Calculated properties

At the DFT-r2SCAN level, Mg2SnSiP4 (I-4, No. 82) shows a calculated bandgap energy of 2.0 eV.
At the DFT-HSE06 level, Ti2TaMoC4 (P2/m) shows a calculated bandgap energy of 0.0 eV.
According to QSGW, Ag2HfSeO6 (Fm-3m, No. 225) has a calculated bandgap energy of 4.0 eV.
According to HSE06+D3, hydrogen iodide (Pnma, No. 62) has a calculated bandgap energy of 4.9 eV.
According to evGW0@r2SCAN, GaAl2As3 (C2221, No. 20) (on the lattice of GaAl2P3) has a calculated bandgap energy of 1.7 eV.
At the DFT-r2SCAN level, YNi3B (Imma) shows a calculated bandgap energy of 0.0 eV.
At the DD-RSH-CAM level, Ba2LaTaO6 (C2/m) shows a calculated bandgap energy of 6.3 eV.
According to DFT-PBEsol, Ti2RhNiSb2(11-20) surface (R3m, No. 160) (4.2 Å film) (remark: doubtful: the gap is so narrow that the bands may be crossed or inverted) has a calculated bandgap energy of 0.0 eV.
At the DSH level, montroydite (HgO) (Pnma) shows a calculated bandgap energy of 3.2 eV. When HgO (Pnma) is measured, the band gap is 2.2 eV.
According to DFT-HSE06, Rb3Sr2USe6 (C2/m, No. 12) has a calculated bandgap energy of 2.3 eV.
At the r2SCAN+rVV10 level, C14H6N2O4 (P-1, No. 2) shows a calculated bandgap energy of 1.9 eV.
According to DFT-r2SCAN, Ta4N3 (I4/mmm, No. 139) (+0.8% uniaxial strain along [001]) has a calculated bandgap energy of 0.0 eV.
According to DFT-HSE06, CaCl2-type calcium bromide (Pnnm, No. 58) has a calculated bandgap energy of 5.9 eV.
According to DFT-HSE06, KCeSiSe4 (P21) has a calculated bandgap energy of 2.9 eV.
At the r2SCAN+rVV10 level, 1T'-tantalum ditelluride shows a calculated bandgap energy of 0.0 eV. Measurements on it find a band gap of 0 eV (metallic, no gap).
At the mBJ level, KRb3Cl4F4 (Amm2) shows a calculated bandgap energy of 4.3 eV.
According to RS-DDH, carbon dioxide (P42/mnm, No. 136) (started as P42/mnm) has a calculated bandgap energy of 11.6 eV.
At the DFT-r2SCAN level, Ba2Mg4CoPt (Amm2, No. 38) (Amm2 order with 67% unlike pairs) shows a calculated bandgap energy of 0.0 eV.
At the GFN1-xTB (tight binding) level, Si13C (Imm2) (at 5 GPa) shows a calculated bandgap energy of 0.0 eV.
According to DFT-HSE06, Pb3SnHgSe5 (R3m, No. 160) has a calculated bandgap energy of 0.7 eV.
According to DFT-r2SCAN, Sr2RuInO6 (Fm-3m, No. 225) (on the lattice of Sr2RuAlO6) has a calculated bandgap energy of 0.9 eV.
At the DFT-HSE06 level, CaTiF5 (P21/c, No. 14) shows a calculated bandgap energy of 3.3 eV.
According to DFT-HSE06, ScZrRuCo (P4mm) has a calculated bandgap energy of 0.0 eV.
According to DFT-HSE06, a random alloy of BaMo0.35W0.65O4 (I41/a) has a calculated bandgap energy of 5.7 eV.